Simulation summary

| formula | symmetry | case | theory | volume per atom [Å3/atom] | lab value |
|---|---|---|---|---|---|
| anticotunnite Li2O | - | at p = 16 GPa | rigid-ion Morse (force field) | 6.9 | Li2O (Fm-3m) at ambient pressure: volume = 8.26 Å³/atom (diffraction) |
| cubic TaTcIrAl | No. 216 | - | DFT (PBEsol) | 14.7 | - |
| monoclinic CsLiSnCl4 | No. 11 | - | r2SCAN+rVV10 | 28.3 | - |
| monoclinic LaZnGe2 | No. 11 | - | DFT (r2SCAN) | 21.5 | - |